Calculated properties

According to HSE06, Sr2Rh3O8 (C2/m) has a calculated least direct gap of 1.66 eV.

According to r2SCAN0, CdF2 (P42/mnm) has a calculated least direct gap of 6.18 eV, a density of 5.53 g/cm³ and an energy above competing phases of 43 meV/atom. When CdF2 (CaF2 type, Fm-3m) is measured, the density is 6.351 g/cm³ (powder, 303 K, X-ray diffraction). When CdF2 (Fm-3m) is measured, the smallest direct gap is 8.7 eV.

At the r2SCAN+rVV10 level, RbAgCdSe2 (Cmme) shows a calculated least direct gap of 2.00 eV.

According to HSE06, NpZrN2Te (P21/m) has a calculated least direct gap of 1.55 eV.